Simulation summary

| Crystal | Symmetry | Case | Functional | Remark | Result | expt. |
|---|---|---|---|---|---|---|
| rhombohedral MgLiBN₂ | #160 | - | DFT (r2SCAN) | - | density 2.06 g cm⁻³; ΔE vs. competing phases 16 meV per atom; cohesive energy 4.87 eV atom⁻¹ | MgLiBN2 (tetragonal): density 1.81 g/cm³ (X-ray density) |
| MgIn2Te3 | I4/mmm | - | r2SCAN+rVV10 | - | transparency bandwidth above the lowest plasmon energy 0.08 eV; energy width of the hyperbolic regime 0.60 eV; metric chroma (C*) 4; color coordinate L* 71; a* value -4; b* value -1 | - |
| rock-salt PbSe | Fm-3m | (110) surface, 8.7 Å film | DFT (PBEsol) | - | surface electron affinity 3.67 eV | PbSe (Fm-3m): surface electron affinity 4.2 eV |
| hexagonal Lu₃SeSF₅ | #186 | - | G0W0 with spin-orbit coupling | - | calculated bandgap energy 3.96 eV | - |
| tetragonal TiSiTe | #129 | - | DFT (r2SCAN) | - | mean atomic volume 20.9 Å³ per atom | - |
| orthorhombic SnMgSeBr₂ | #63 | - | r2SCAN+rVV10 | - | calculated bandgap energy 2.72 eV | - |
| hexagonal AlYSi | #187 | - | DFT (r2SCAN) | - | electron-phonon resistivity at 300 K 27.1 micro-ohm cm | - |
| L12 Al₃Sc | #221 | at 8 GPa | DFT (LDA) | - | calculated bandgap energy 0.00 eV | - |
| hexagonal PtKSb | #187 | - | DFT (r2SCAN) | - | ΔE_f -0.47 eV atom⁻¹ | - |
| orthorhombic InTeI | #29 | - | HSE06+D3 | - | calculated E_g^dir 2.48 eV; density 5.45 g cm⁻³; ΔE vs. competing phases 8 meV per atom | InTeI (monoclinic, P21/c): density 5.07 g/cm³ (experimental density, not X-ray) |
| cubic Al₆TiSc | #225 | - | isotropic Eliashberg theory in PBEsol | - | T_c (isotropic Migdal–Eliashberg) 0.0 K | - |
| trigonal Y₂O₂S | #164 | on the lattice of La2O2S | DFT (r2SCAN) | - | calculated bandgap energy 2.87 eV | unstrained Y2O2S (P-3m1): band gap 4.6 eV |
| Mg3Sb2 | P-3m1 | +1.5% biaxial strain in the (0001) plane | DFT (r2SCAN) | - | ΔE vs. the undeformed cell 3.896 meV per atom; mean in-plane stress σ_∥ (positive = tensile) 1.560 GPa | - |
| cubic ZnPd | #198 | no spin | DFT (r2SCAN) | - | ΔE_f -0.50 eV atom⁻¹ | - |
| TiMo | P4/nmm | - | DFT (r2SCAN) | - | mean atomic volume 16.2 Å³ per atom | - |
| cubic TaP | #225 | - | DFT (r2SCAN) | - | ΔE_f -0.48 eV atom⁻¹ | - |
| rhombohedral Sb₂Po₂Te | #166 | - | r2SCAN+D4 | - | density 7.66 g cm⁻³; ΔE vs. competing phases -19 meV per atom; DOS at E_F 0.00 per eV per atom | - |
| RbPaF6 | Fm-3m | - | DFT (r2SCAN) | - | density 3.01 g cm⁻³; ΔE vs. competing phases 31 meV per atom; cohesive energy 5.38 eV atom⁻¹ | - |
| tetragonal AlB₂N₃ | #119 | +0.8% biaxial strain in the (001) plane | revPBE | doubtful | hole eff. mass (directional harmonic avg.) 0.792 m_0 | - |
| ilmenite-type MnGeO₃ | #148 | - | DFT (PBEsol) | - | maximum site-projected spin moment 3.953 μ_B | ordered moment 4.6 μB (for Mn, at 4.2 K, by neutron diffraction, on a powder) |
| monoclinic Sr₃O₂I₂ | #12 | - | r2SCAN+rVV10 | - | ΔE_f -2.55 eV atom⁻¹ | - |
| CeZrAs4 | P21/m | - | DFT (r2SCAN) | - | magnetic moment 0.00 Bohr magnetons per atom | - |
| monoclinic Pt₂LiNa₃S₆ | #12 | - | DFT (PBE) | - | density 4.81 g cm⁻³; cohesive energy 3.63 eV atom⁻¹ | - |
| orthorhombic TiVSi₄ | #22 | on the lattice of HfTiSi4 | optB88-vdW | - | calculated bandgap energy 0.00 eV | - |
| B1 AlAs(001) slab | - | 15.8 Å film | DFT (PBE) | - | calculated bandgap energy 0.00 eV | bulk AlAs (F-43m): band gap 2.13 eV (indirect) |
| trigonal Nb₂C | #164 | - | DFT (r2SCAN) | - | ΔE_f -0.62 eV atom⁻¹ | Nb2C (hexagonal): formation enthalpy -186.2 kJ/mol (298 K) |
| B2NP | P3m1 | -1.5% biaxial strain in the (0001) plane | DFT (PBEsol) | - | strain perpendicular to the (0001) plane 0.329 % | - |
| Fe2SeS3 | P21 | - | r2SCAN+rVV10 | - | density 5.78 g cm⁻³; ΔE vs. competing phases 37 meV per atom; cohesive energy 4.11 eV atom⁻¹ | - |
| monoclinic NbTa₂Hf₂C₅ | #8 | - | DFT (r2SCAN) | - | cell parameter a 5.554 Å; lattice parameter b 3.206 Å; lattice constant c 13.21 Å | - |
| cubic CuLi₂P | #216 | - | hybrid DFT (HSE06) | - | calculated E_g^dir 2.39 eV | - |
| monoclinic As₂Se₂S | #12 | - | rev-vdW-DF2 | - | density 4.86 g cm⁻³; ΔE vs. competing phases 10 meV per atom | - |
| monoclinic KTaP₂O₈ | #15 | - | DFT (r2SCAN) | - | ΔE_f -2.67 eV atom⁻¹ | - |